{"formula": "ZrAuGa", "sg": "P63mc", "xc": "DFT-r2SCAN", "calculated band gap including spin-orbit coupling [eV]": 0.00}
{"formula": "rhombohedral In6SnBr8", "sg": "R-3, rhombohedral", "xc": "r2SCAN+rVV10", "indium electric field gradient (V_zz) [×10²¹ V/m²]": -3.61, "EFG asymmetry parameter η at the In site": 0.88, "In quadrupolar coupling constant C_Q (absolute value) [MHz]": 67.3, "frequency of the uppermost In NQR line [MHz]": 10.5, "tin electric field gradient (V_zz) [×10²¹ V/m²]": 1.12, "EFG asymmetry parameter η at the Sn site": 0.00}
{"formula": "orthorhombic Sr2ScAlSe5", "sg": "Cmc21, orthorhombic", "case": "mobile electrons", "xc": "r2SCAN + SOC", "S (300 K, doping 1e+18 cm⁻³) [uV/K]": -467, "S (300 K, doping 1e+19 cm⁻³) [uV/K]": -274, "S (300 K, doping 1e+20 cm⁻³) [uV/K]": -112}
{"formula": "monoclinic Rb3Ac2PaTe6", "sg": "C2/m, monoclinic", "xc": "r2SCAN+rVV10", "nearest-neighbour bond length d(Pa–Te) [Å]": 3.20, "nearest-neighbour bond length d(Ac–Te) [Å]": 3.33, "nearest-neighbour bond length d(Rb–Te) [Å]": 3.62}
{"formula": "orthorhombic BaTe2O6", "sg": "Cmcm, orthorhombic", "case": "mobile holes (h⁺)", "xc": "HSE06 + SOC", "S (600 K, doping 1e+18 cm⁻³) [uV/K]": 746, "S (600 K, doping 1e+19 cm⁻³) [uV/K]": 548, "S (600 K, doping 1e+20 cm⁻³) [uV/K]": 351, "S (600 K, doping 1e+21 cm⁻³) [uV/K]": 165}
{"formula": "In3Zr3TiS8", "sg": "R-3m", "xc": "DFT-HSE06", "calculated band gap [eV]": 0.00}
{"formula": "hexagonal TiTa2N3", "sg": "P63/mmc, hexagonal", "xc": "DFT-r2SCAN", "compression modulus [GPa]": 329}
{"formula": "scheelite calcium tungstate", "xc": "DFT-r2SCAN", "oxygen electric field gradient (V_zz) [×10²¹ V/m²]": 2.41, "EFG asymmetry parameter η at the O site": 0.46, "O quadrupolar coupling constant C_Q (absolute value) [MHz]": 1.49, "frequency of the uppermost O NQR line [MHz]": 0.432}
{"formula": "Cd5SeS4", "sg": "R3m", "case": "S vacancy, site 3a at 0 0 0.25", "xc": "r2SCAN+rVV10 with HSE06 band edges", "remark": "further charges may be stable", "(2+/0) defect level above the top of the valence band [eV]": 0.80, "(2+/0) defect level below the bottom of the conduction band [eV]": 0.91}
{"formula": "rhombohedral CuAl2Cr3S8", "sg": "R3m, rhombohedral", "xc": "r2SCAN shifted to the HSE06 gap", "calculated excess of the optical onset over the energy gap [eV]": 0.31, "direct absorption edge (α = 10 μm⁻¹) [eV]": 2.67, "α at 589 nm (direct transitions only) [per μm]": 0.00, "ideal solar cell efficiency for a 0.5 μm thick absorber with direct absorption only [%]": 14.3}
{"formula": "tetragonal Ho2Pd2In", "sg": "P4/mbm, tetragonal", "case": "(201) surface plane, top layer Pd, then Ho", "xc": "DFT-r2SCAN", "electron work function [eV]": 3.62}
{"formula": "monoclinic lead chloride", "sg": "P21/m, monoclinic", "case": "+1.5% biaxial strain in the (100) plane", "xc": "vdW-DF2", "remark": "without LO-TO splitting", "highest-frequency Γ mode without LO–TO splitting [1/cm]": 182}
{"formula": "TaSe3", "sg": "P21/m", "case": "at 600 K", "xc": "r2SCAN+rVV10", "median group speed of heat-carrying modes in the direction of poorest heat conduction [km/s]": 1.2, "median relaxation time of heat-carrying phonons along the lowest-κ direction [ps]": 46}
{"formula": "rhombohedral ordered CdSe0.75Te0.25", "sg": "R3m, rhombohedral", "case": "(11-20) surface plane, 8.7 Å film", "xc": "DFT-PBEsol", "calculated band gap [eV]": 1.32}
{"formula": "trigonal TiTaNbC3", "sg": "P-3m1, trigonal", "xc": "DFT (LDA)", "mean atomic volume [Å³/atom]": 10.4}
{"formula": "rhombohedral Mg2TiB4", "sg": "R-3m, rhombohedral", "xc": "DFT-r2SCAN", "heat of formation [eV/atom]": -0.52}
{"formula": "Sr4Nb2O9", "sg": "P63/m", "case": "interstitial H", "xc": "DD-RSH-CAM", "(+/−) defect level above the top of the valence band [eV]": 5.01, "(+/−) defect level below the bottom of the conduction band [eV]": 2.12}
{"formula": "trigonal Pb2(BO3)Br", "sg": "P321, trigonal", "case": "F atom occupying an O lattice site (FO), in the growth that favours it most", "xc": "r2SCAN with HSE06 band edges", "remark": "further charges may be stable", "formation energy with the Fermi level at midgap [eV]": 0.89}
{"formula": "rhombohedral LuAcSe2", "sg": "R-3m, rhombohedral", "xc": "DFT-HSE06", "calculated band gap [eV]": 0.00}
{"formula": "cubic CsZnSb", "sg": "F-43m, cubic", "xc": "DFT (LDA)", "lowest optical-branch frequency at the BZ center (negative for an imaginary mode) [1/cm]": 90.48}
{"formula": "cubic ordered Ga0.75Al0.25P", "sg": "P-43m, cubic", "case": "(110) surface plane, top layer Ga2P2, then GaAlP2 and, on the other side, top layer GaAlP2, then Ga2P2", "xc": "DFT-r2SCAN", "average surface formation energy [J m⁻²]": 0.95, "E_CBM − E_SS (lowest unoccupied surface state) [eV]": 0.46, "azimuthally averaged mean surface stress (tensile > 0) [N/m]": 0.6}
{"formula": "tetragonal Zr2Ga", "sg": "I4/mcm, tetragonal", "lab value": "volume = 20.39 Å³/atom (diffraction)", "xc": "optB88-vdW", "mean atomic volume [Å³/atom]": 20.3}
{"formula": "CdS", "sg": "P63mc", "lab value": "CdS (hexagonal, P63mc): density = 4.82 g/cm³ (298 K); CdS (phase not stated): cohesive energy = 132 kcal/mol (four-coordinate structure)", "xc": "r2SCAN+rVV10", "E_hull [meV atom⁻¹]": 0.0, "cohesive energy [eV/atom]": 2.99, "crystallographic density D_x [g/cc]": 4.79}
{"formula": "rhombohedral Mn2PtAuSb2", "sg": "R3m, rhombohedral", "xc": "DFT-r2SCAN", "heat of formation [eV/atom]": -0.42}